| Crystal | Symmetry | Case | Method | Calculated bandgap energy [eV] | expt. |
|---|---|---|---|---|---|
| Li₂PdSb₂ | P2₁/c | - | r2SCAN+rVV10 | 0.2 | - |
| CH₃NH₃SnCl₃ | Pm | - | HSE06 hybrid DFT | 2.8 | - |
| AuMnTi | P4/nmm | - | r2SCAN meta-GGA | 0.0 | - |
| GaN₃ScY | P3m1 | - | GW (G0W0 from PBE) | 1.5 | - |
| Mg₅Tl | Cm | - | r2SCAN meta-GGA | 0.0 | - |
| C₃TaZr₂ | I4/mmm | - | DFT (PBEsol) | 0.0 | - |
| BeCdK₄O₄ | I222 | - | r2SCAN meta-GGA | 2.5 | - |
| Br₆K₂Os | Fm3̄m | - | DFT-LDA | 0.0 | - |
| AsBaHHg | P3m1 | - | HSE06 hybrid DFT | 0.6 | - |
| Li2O | Fm-3m | at 5 GPa | PBE0@PBE | 7.5 | Li2O (Fm-3m) at ambient pressure: band gap = 8.0 eV |
| TaV | Pm3̄m | - | r2SCAN meta-GGA | 0.0 | - |
| CdGe₂O₆Zn | P3̄ | - | HSE06 hybrid DFT | 3.6 | - |
| TeZn | F4̄3m | at 4.5 GPa | GW (G0W0 from PBE) | 2.7 | TeZn (cubic, F-43m) at ambient pressure: band gap = 2.25 eV (300 K) |
| CsPbBiF6 | C2/m | - | HSE06 hybrid DFT | 5.1 | - |
| 4H-SZn | - | - | B3LYP | 3.7 | band gap = 3.85 eV (4H) |
| BaO₃Te | P2₁/m | - | HSE06 hybrid DFT | 3.9 | band gap = 3.7 eV (powder, diffuse reflectance) |
| Hg₂O₄U | R3̄m | - | r2SCAN+rVV10 | 1.7 | - |
| Ba4BiS5 | I4/m | - | r2SCAN+rVV10 | 0.0 | - |
| ordered In₀.₅Ga₀.₅Cl₂ | Pnna | - | HSE06 hybrid DFT | 4.1 | - |
| BaCdS2 | P3m1 | - | r2SCAN meta-GGA | 1.8 | - |
| ReGa2 | P63/mmc | - | r2SCAN meta-GGA | 0.0 | - |
| Ra4GaTe5 | C2/m | - | HSE06 hybrid DFT | 2.2 | - |
| AcBrTe | P2₁/c | - | r2SCAN meta-GGA | 2.5 | - |
| Mg₃Te₄Tl₂ | P4₂/nnm | - | HSE06 hybrid DFT | 1.8 | - |